Experiment gives CoTe2 (Pnnm) a Sommerfeld coefficient of 12.45 mJ/(mol K²) (below 7 K, from the heat capacity, on a single crystal). Eliashberg theory (on r2SCAN's linear response, with PBEsol's spin-orbit correction) predicts that CoTe2 (P-3m1) has a Sommerfeld coefficient γ in r2SCAN, with any correction for spin-orbit coupling of 4.78 mJ/(mol K²), a superconducting temperature by anisotropic Eliashberg theory in r2SCAN, with any correction for spin-orbit coupling of 0.8 K, an electron-phonon coupling λ of 0.49, a superconducting temperature by isotropic Eliashberg theory of 0.7 K, a London penetration depth without defects in r2SCAN, with any correction for spin-orbit coupling of 58 nm and a coherence length without defects in r2SCAN, with any correction for spin-orbit coupling of 790 nm.

As measured, TiSi2 (Fddd) has a Sommerfeld coefficient of 3.36 mJ/(mol K²) (face-centred orthorhombic, single crystal, low-temperature heat capacity). r2SCAN with the coupling to phonons predicts that C54 titanium disilicide (Fddd, orthorhombic) (spin-orbit: if heavy) has a Sommerfeld coefficient γ in r2SCAN, with any correction for spin-orbit coupling of 3.26 mJ/(mol K²).

Experiment gives Mo2B (I4/mcm) a Sommerfeld coefficient of 8.52 mJ/(mol K²). r2SCAN with the coupling to phonons predicts that tetragonal dimolybdenum boride (Mo2B) (I4/m, tetragonal) (spin-orbit: if heavy) has a Sommerfeld coefficient γ in r2SCAN, with any correction for spin-orbit coupling of 8.03 mJ/(mol K²).

Measurements on ScS (Fm-3m) find a Sommerfeld coefficient of 5.16 mJ/(mol K²) (below 9 K, from the specific heat, on a polycrystal). r2SCAN with the coupling to phonons predicts that hexagonal scandium monosulfide (ScS) (P6_3/mmc, hexagonal) (spin-orbit: if heavy) has a Sommerfeld coefficient γ in r2SCAN, with any correction for spin-orbit coupling of 3.95 mJ/(mol K²).

In the lab, Ga3Ti (I4/mmm) shows a Sommerfeld coefficient of 3.6 mJ/(mol K²) (tetragonal). r2SCAN with the coupling to phonons gives D022-Ga3Ti a Sommerfeld coefficient γ in r2SCAN, with any correction for spin-orbit coupling of 3.75 mJ/(mol K²).

As measured, V2GeC (P63/mmc) has a Sommerfeld coefficient of 19 mJ/(mol K²) (MAX phase, low-temperature heat capacity). r2SCAN with the coupling to phonons predicts that V2GeC MAX phase has a Sommerfeld coefficient γ in r2SCAN, with any correction for spin-orbit coupling of 9.50 mJ/(mol K²).

In experiments on LaPd3 (Pm-3m), the Sommerfeld coefficient is 0.28 mJ/(mol K²) (polycrystal, low-temperature specific heat). r2SCAN with the coupling to phonons predicts that L12 LaPd3 (Pm-3m) has a Sommerfeld coefficient γ in r2SCAN, with any correction for spin-orbit coupling of 2.46 mJ/(mol K²).

As measured, RhGe (Pnma) has a Sommerfeld coefficient of 3.54 mJ/(mol K²) (below 6 K, from the heat capacity, on a polycrystal). r2SCAN with the coupling to phonons predicts that orthorhombic rhodium germanide (RhGe) (Pnma, orthorhombic) (spin-orbit: if heavy) has a Sommerfeld coefficient γ in r2SCAN, with any correction for spin-orbit coupling of 3.45 mJ/(mol K²).

Experiment gives Y5Si3 (P63/mcm) a Sommerfeld coefficient of 22.16 mJ/(mol K²) (low-temperature specific heat). r2SCAN with the coupling to phonons gives Mn5Si3-type Y5Si3 a Sommerfeld coefficient γ in r2SCAN, with any correction for spin-orbit coupling of 12.76 mJ/(mol K²).

Measurements on IrLi2Si3 (P63/mmc) find an electron–phonon coupling constant of 0.52 (polycrystal, by McMillan's formula, McMillan formula from Tc = 3.7 K and calorimetric Debye temperature). Measurements on IrLi2Si3 (phase not stated) find a superconducting temperature of 3.8 K. Measurements on IrLi2Si3 (trigonal, P31c) find a Sommerfeld coefficient of 5.298 mJ/(mol K²) (specific heat). Eliashberg theory (on r2SCAN's linear response, with PBEsol's spin-orbit correction) gives hexagonal IrLi2Si3 (P6_3/mmc, hexagonal) a Sommerfeld coefficient γ in r2SCAN, with any correction for spin-orbit coupling of 5.54 mJ/(mol K²), a superconducting temperature by anisotropic Eliashberg theory in r2SCAN, with any correction for spin-orbit coupling of 2.6 K, an electron-phonon coupling λ of 0.53, a superconducting temperature by isotropic Eliashberg theory of 2.4 K, a spread of the superconducting gap over the Fermi surface in r2SCAN, with any correction for spin-orbit coupling of 44 % and a London penetration depth without defects in r2SCAN, with any correction for spin-orbit coupling of 61 nm.

In the lab, NbO (Pm-3m) shows a Sommerfeld coefficient of 2.48 mJ/(mol K²) (ordered defect NaCl). r2SCAN with the coupling to phonons predicts that cubic niobium monoxide (NbO) (Pm-3m, cubic) has a Sommerfeld coefficient γ in r2SCAN, with any correction for spin-orbit coupling of 2.47 mJ/(mol K²).

As measured, ScB2 (P6/mmm) has a Sommerfeld coefficient of 2.199 mJ/(mol K²). r2SCAN with the coupling to phonons gives AlB2-type scandium diboride (spin-orbit: if heavy) a Sommerfeld coefficient γ in r2SCAN, with any correction for spin-orbit coupling of 2.62 mJ/(mol K²).

In the lab, VSi2 (P6222) shows a Sommerfeld coefficient of 6.06 mJ/(mol K²) (low-temperature specific heat). r2SCAN with the coupling to phonons predicts that VSi2 (F222) (spin-orbit: if heavy) has a Sommerfeld coefficient γ in r2SCAN, with any correction for spin-orbit coupling of 3.76 mJ/(mol K²).

Experimentally, WB (I41/amd) has a Sommerfeld coefficient of 2.12 mJ/(mol K²). Eliashberg theory (on r2SCAN's linear response, with PBEsol's spin-orbit correction) gives α-tungsten monoboride (I4_1/amd, tetragonal) a Sommerfeld coefficient γ in r2SCAN, with any correction for spin-orbit coupling of 1.96 mJ/(mol K²), a superconducting temperature by anisotropic Eliashberg theory in r2SCAN, with any correction for spin-orbit coupling of 1.4 K, an electron-phonon coupling λ in r2SCAN, with any correction for spin-orbit coupling of 0.47, a superconducting temperature by isotropic Eliashberg theory in r2SCAN, with any correction for spin-orbit coupling of 1.3 K, a spread of the superconducting gap over the Fermi surface in r2SCAN, with any correction for spin-orbit coupling of 50 % and a London penetration depth without defects in r2SCAN, with any correction for spin-orbit coupling of 42 nm.

When MoB (phase not stated) is measured, the Sommerfeld coefficient is 2.32 mJ/(mol K²). r2SCAN with the coupling to phonons predicts that monoclinic molybdenum monoboride (MoB) (P2_1/m, monoclinic) (spin-orbit: if heavy) has a Sommerfeld coefficient γ in r2SCAN, with any correction for spin-orbit coupling of 5.03 mJ/(mol K²).

Experiment gives Al3AuLa (I4mm) a Sommerfeld coefficient of 3.24 mJ/(mol K²) (from the heat capacity, on a polycrystal). Eliashberg theory (on r2SCAN's linear response, with PBEsol's spin-orbit correction) gives tetragonal Al3AuLa (I4mm, tetragonal) a Sommerfeld coefficient γ in r2SCAN, with any correction for spin-orbit coupling of 3.35 mJ/(mol K²), a superconducting temperature by anisotropic Eliashberg theory in r2SCAN, with any correction for spin-orbit coupling of 0.0 K, an electron-phonon coupling λ of 0.22, a superconducting temperature by isotropic Eliashberg theory in r2SCAN, with any correction for spin-orbit coupling of 0.0 K, a product of λ and the phonons' mean square energy in r2SCAN, with any correction for spin-orbit coupling of 111 meV² and a logarithmic mean energy of the phonons that couple in r2SCAN, with any correction for spin-orbit coupling of 16.2 meV.